Computed values

## Zn$_2$PtAg (P4/mmm)
SCAN+rVV10 results
average DOS within approximately ±0.2 eV of the Fermi level: 0.253 states/eV per atom

## Im-3m Li(100) on I41md TaAs(001), fit 2
r2SCAN+rVV10 results
shortest distance across the interface: 2.50 Å

## BaTm$_2$O$_4$ (Pnma), neutral barium vacancy, in the barium-rich limit
r²SCAN results
unrelaxed formation energy E$_f$: 9.36 eV

## Bi$_2$MnSe$_4$ (manganese bismuth selenide) (C2/m), for T = 300 K
r2SCAN+rVV10 results
frequency below which phonons contribute 50% of κ$_L$: 27 cm-1
frequency below which phonons contribute 90% of κ$_L$: 98 cm-1

## CsErCdTe3 (Cmcm)
r2SCAN+rVV10 results
electron DOS effective mass: 0.83 mₑ
conduction band effective density of states N$_c$ at 300 K: 1.9e+19 cm⁻³
energy distance from the lowest conduction band to the next: 0.19 eV
m$_h$*: 0.49 mₑ
hole DOS effective mass: 0.73 mₑ
VB effective density of states at 300 K: 1.6e+19 cm⁻³

## Ba3Pd3Zn3AlSi2 (Cm)
MACE-MPA-0 (machine-learned potential) results
remark: without LO-TO splitting
highest optical phonon frequency at Γ: 278 cm-1

## K$_2$AgP (Cmcm)
r²SCAN results
ρ$_{calc}$: 3.20 g/cm^3
energy relative to the most stable decomposition products: -42 meV per atom

## AgAlTe2 (Pmn21), +0.8% biaxial strain in the (100) plane
PET-OMat-S (machine-learned potential) results
lowest optical-branch frequency at the BZ center (negative for an imaginary mode): 24.59 cm-1

## UH8C14O6 (C2/m)
r2SCAN+rVV10 shifted to the HSE06 gap results
calculated excess of the optical onset over the energy gap: 0.28 eV
threshold energy for direct absorption of 10 per micrometer: 3.10 eV
absorption coefficient at 589 nm from direct transitions: 0.00 per μm
ideal solar conversion efficiency of a 0.5 micron thick PV cell without phonon-assisted absorption: 3.9 %

## YMnAlS$_4$ (Imma)
r²SCAN results
first-order pressure coefficient of the electronic gap: -30.5 meV/GPa
calculated band-gap deformation potential dE_g/d ln V: 2.43 eV
calculated derivative of the smallest direct gap with respect to ln V: 2.43 eV
volume dependence of the magnetic moment, ∂ln m/∂ln V: 0.13
inverse volume compressibility: 79.6 GPa

## La$_3$AlS$_6$ (Cmc2$_1$), for T = 300 K
r2SCAN+rVV10 results
median free path ℓ of the phonons that carry heat: 83 nm
median heat-carrier speed: 2.3 km/s
median heat-carrier lifetime: 30 ps

## GeSe on ZrS3
r2SCAN+rVV10 results
remark: unreliable, as it has next to no gap
areal binding energy: 17.6 meV/Å^2
interlayer separation: 3.35 Å
interfacial dipole step ΔV: 0.0448 eV

## clinoenstatite (magnesium metasilicate), small hole polaron
r²SCAN results
trapping energy: 1.08 eV
energy level above the valence band maximum: 2.53 eV
distortion energy E$_{dist}$: 1.45 eV
hopping activation energy E$_a$: 0.43 eV

## CoCuAg$_8$ (Cmmm)
r2SCAN+rVV10 results
remark: not the ground state
calculated band gap: 0.00 eV

## Ag$_3$VO$_4$ (silver orthovanadate) (Pmn2$_1$)
r²SCAN results
mean atomic volume: 14.7 Å3/atom
measured: Ag3VO4 (C2/c): volume 14.55 Å³/atom (153 K, diffraction)

## Li3Ag5F8 (R-3m)
r2SCAN with spin–orbit coupling results
spin-splitting energy ΔE (VB): 0.00 meV
α (VB spin splitting): 0.00 eV Å
SOC-induced conduction-band spin splitting: 0.00 meV
conduction band spin splitting parameter α$_c$: 0.00 eV Å

## Ti$_4$CrN$_4$ (I4/m)
HSE results
average DOS within approximately ±0.2 eV of the Fermi level: 0.352 states/eV per atom
electron spin polarization in an energy window around E$_F$: -9.18 %
largest atomic spin magnetic moment: 2.700 μB

## Pd$_3$RhTe$_6$ (R3)
r²SCAN results
imaginary part of the interband dielectric function at 0.5 eV: 86
imaginary part of the interband dielectric function at 0.75 eV: 44
imaginary part of the interband dielectric function at 1 eV: 31
imaginary part of the interband dielectric function at 1.25 eV: 23
imaginary part of the interband dielectric function at 1.5 eV: 22
imaginary part of the interband dielectric function at 2 eV: 20

## Zr$_3$Zn (Pm-3n)
PET-OMAD-S (machine-learned potential) results
lowest optical-branch frequency at the BZ center (negative for an imaginary mode): 93.73 cm-1

## La$_6$Au$_5$In (Immm)
r²SCAN results
mean atomic volume: 27.4 Å3/atom

## ordered CuIn$_{0.5}$Ga$_{0.5}$S$_2$ (I-4)
r2SCAN with spin–orbit coupling results
remark: The undoped crystal's own electrons and holes change the coefficient by 10 μV/K or more up to 10¹⁹ per cm³ at 900 K, and the second set's often at heavier doping and lower temperature too. Those values hang on the gap, and on giving electrons and holes the same relaxation time. r2SCAN usually makes a gap too narrow. HSE06 gives these bands a gap of 1.67 eV
600 K thermoelectric power (TEP) without doping: -479 uV/K
900 K thermoelectric power (TEP) without doping: -311 uV/K

## (100) ordered Cs$_2$Te$_{1.5}$S$_{1.5}$ surface (P2$_1$)
r2SCAN+rVV10 results
E$_{surf}$: 0.31 J m-2

## ordered Ba$_{0.5}$Sr$_{0.5}$O$_2$ (C2/m)
r2SCAN shifted to the HSE06 gap results
static refractive index n(0): 1.79
ε$_∞$: 3.20
refractive index at 589 nm: 1.81
double refraction at long wavelengths: 0.152
refractive-index anisotropy at 589 nm: 0.159
Abbe number (ν$_d$): 47

## LaRhO3 (Pnma), C on O's site, site 4c at 0.48 0.25 0.6
HSE results
remark: further charges may be stable
E(+/0) - E$_{VBM}$: 1.10 eV
E$_{CBM}$ - E(+/0): 1.04 eV
E(0/−) - E$_{VBM}$: 1.74 eV
E$_{CBM}$ - E(0/−): 0.39 eV

## LaAgZn$_2$ (Cmcm)
r²SCAN results
reflectivity (450 nm): 54 %
reflectivity (550 nm): 63 %
reflectivity (633 nm): 63 %
reflectivity (650 nm): 62 %

## AgBi2SnSe4 (P2/m)
r2SCAN+rVV10 results
Re(ε) at 633 nm: 13
absorptive part ε$_2$ of the complex permittivity for 633 nm light: 31

## beta-Cu2HgI4 (I-42m), -1.5% uniaxial strain along [001]
MACE-MPA-0+D3(BJ) (machine-learned potential) results
lowest optical-branch frequency at the BZ center (negative for an imaginary mode): 32.39 cm-1

## Sc$_4$RhZn$_2$In (R-3m)
r²SCAN results
reflectivity (450 nm): 42 %
reflectivity (550 nm): 45 %
reflectivity (633 nm): 46 %
reflectivity (650 nm): 47 %

## Ag$_2$CdSiTe$_2$Se$_2$ (C2), fluorine dopant on a selenium site
HSE results
E(+/0) - E$_{VBM}$: 1.31 eV
E$_{CBM}$ - E(+/0): 0.01 eV

## Na$_3$AlBr$_6$ (Cmc2$_1$)
HSE results
calculated minimum direct band gap: 4.35 eV
bandgap calculated with spin–orbit coupling (SOC): 4.31 eV

## (1-10) CuAlMo$_2$O$_8$ surface (P-1)
r²SCAN results
E$_{surf}$: 0.44 J m-2

## La2Ir4Ge3P (P-4m2)
r²SCAN results
plasma frequency: 3.30 eV
RMS Fermi velocity: 4.62 ×10⁵ m/s
ρ$_{0λ}$ product: 21.6 ×10⁻¹⁶ Ω m²
lowest free-carrier plasma energy: 1.66 eV
largest principal value of ω$_p$: 3.87 eV
product of bulk resistivity and mean free path (ρ$_{0λ}$) along the optimal axis: 15.8 ×10⁻¹⁶ Ω m²